| Formula | Symmetry | Functional | Result | measured |
|---|---|---|---|---|
| rhombohedral K₃O₈SnTl₃ | R3̄m, rhombohedral | DFT-r2SCAN | average Bader charge of K 0.84 e; average Bader charge of Tl 1.54 e; average Bader charge of Sn 2.45 e; average Bader charge of O -1.20 e | - |
| scheelite GdO₄V | - | DFT-r2SCAN | B0 151 GPa | GdO4V (I41/amd): bulk modulus 114.6 GPa (powder, ultrasonic measurements) |